{"formula": "cubic cadmium oxide", "sg": "Fm-3m, cubic", "xc": "HSE12s", "computed E_gap [eV]": 1.2, "experiment": "optical gap = 2.5 eV (direct)"}
{"formula": "rhombohedral C12H24N3O12Tb", "sg": "R3, rhombohedral", "xc": "HSE06", "remark": "4f levels left out", "computed E_gap [eV]": 6.6}
{"formula": "Ba3Ga4Al4", "sg": "Immm", "xc": "r2SCAN", "computed E_gap [eV]": 0.0}
{"formula": "monoclinic Nb2 Pd1 Te6", "sg": "C2/m, monoclinic", "xc": "rev-vdW-DF2", "computed E_gap [eV]": 0.0}
{"formula": "HfAl4C4", "sg": "P-3m1", "xc": "HSE06", "computed E_gap [eV]": 0.0}
{"formula": "NaCrHfTe4", "sg": "Cm", "case": "spins ferromagnetic", "xc": "r2SCAN", "computed E_gap [eV]": 0.3}
{"formula": "orthorhombic Cd1 Mg2 Sb2", "sg": "Ibca, orthorhombic", "xc": "HSE06", "computed E_gap [eV]": 1.0}
{"formula": "orthorhombic Al6 As5 Sb1", "sg": "C222, orthorhombic", "case": "under 1 GPa pressure", "xc": "HSE06", "computed E_gap [eV]": 1.8}
{"formula": "orthorhombic Cu3 Se2 Te2 V1", "sg": "Cmm2, orthorhombic", "xc": "HSE06", "computed E_gap [eV]": 1.2}
{"formula": "rhombohedral Al1 As2 Ga3 P2", "sg": "R3m, rhombohedral", "xc": "rev-vdW-DF2", "computed E_gap [eV]": 1.1}
{"formula": "orthorhombic Nb1 O6 Te1 Tl1", "sg": "Ima2, orthorhombic", "xc": "HSE06", "computed E_gap [eV]": 4.1}
{"formula": "CsHgSbTe3", "sg": "Pmn21", "xc": "G0W0 with spin-orbit coupling", "computed E_gap [eV]": 1.6}
{"formula": "thortveitite (scandium disilicate)", "xc": "DD-RSH-CAM", "computed E_gap [eV]": 8.7}
{"formula": "orthorhombic bismuth metasilicate", "sg": "Cmc2_1, orthorhombic", "xc": "r²SCAN+rVV10", "computed E_gap [eV]": 3.3}
{"formula": "monoclinic Ba2 S3 Sn1", "sg": "C2/c, monoclinic", "xc": "DD-r²SCANH", "computed E_gap [eV]": 3.0}
{"formula": "orthorhombic As5 Ga6 In1 Sb2", "sg": "Imm2, orthorhombic", "case": "under 1.5 GPa pressure", "xc": "HSE06", "computed E_gap [eV]": 0.7}
{"formula": "CaAu2Si2", "sg": "Fmmm", "xc": "HSE06", "computed E_gap [eV]": 0.0}
{"formula": "triclinic Ir1 O9 P3", "sg": "P-1, triclinic", "xc": "HSE06", "computed E_gap [eV]": 4.2}
{"formula": "double perovskite La2CoRuO6", "xc": "HSE06", "computed E_gap [eV]": 1.9}
{"formula": "Ca3SbBrCl2", "sg": "P4/mmm", "xc": "DD-r²SCANH", "computed E_gap [eV]": 3.4}
{"formula": "monoclinic Br1 Cl1 F4 K6", "sg": "C2/m, monoclinic", "xc": "HSE06", "computed E_gap [eV]": 6.3}
{"formula": "triclinic Bi1 Fe2 O6 Sn1", "sg": "P1, triclinic", "xc": "HSE06", "computed E_gap [eV]": 1.6}
{"formula": "rhombohedral Cd1 O6 Sn2 Sr1", "sg": "R3, rhombohedral", "xc": "LDA", "computed E_gap [eV]": 1.8}
{"formula": "monoclinic Ag2 As2 K3 Na1", "sg": "Pm, monoclinic", "xc": "HSE06", "computed E_gap [eV]": 1.5}
{"formula": "chalcopyrite zinc germanium arsenide", "xc": "r²SCAN+rVV10", "computed E_gap [eV]": 0.7, "experiment": "band gap = 1.15 eV"}
{"formula": "orthorhombic As2 Ga1 In1", "sg": "Pmn2_1, orthorhombic", "xc": "HSE06", "computed E_gap [eV]": 0.8, "experiment": "Ga0.5In0.5As (alloy, F-43m): band gap = 0.72 eV (polycrystal, 300 K, direct, n = 5e16 to 2.5e18 cm-3, photoconductivity)"}
{"formula": "B3NP2", "sg": "Imm2", "case": "+1.2% uniaxial strain along [001]", "xc": "GW (G0W0@HSE06)", "computed E_gap [eV]": 1.9}
{"formula": "wilkmanite (trinickel tetraselenide)", "case": "(0 0 1) slab, 5.3 Å thick film", "xc": "PBEsol", "computed E_gap [eV]": 0.0, "experiment": "bulk Ni3Se4 (C2/m): band gap = 0 eV (metallic, no gap)"}
{"formula": "orthorhombic Ga1 Mn1 O3", "sg": "Pmma, orthorhombic", "xc": "HSE06", "computed E_gap [eV]": 3.8}
{"formula": "monoclinic In1 Sb3 Se6", "sg": "P2_1/m, monoclinic", "xc": "HSE06", "computed E_gap [eV]": 0.6}
{"formula": "rhombohedral tantalum diselenide", "sg": "R-3m, rhombohedral", "case": "uniaxial [1-100] strain of +2.4%, laterally clamped", "xc": "r²SCAN+D3(BJ)", "computed E_gap [eV]": 0.0, "experiment": "unstrained TaSe2 (2H, P63/mmc): band gap = 0 eV (a metal, no gap)"}
{"formula": "rhombohedral Fe3 O24 P6 W1", "sg": "R3, rhombohedral", "xc": "r²SCAN+U", "computed E_gap [eV]": 0.0}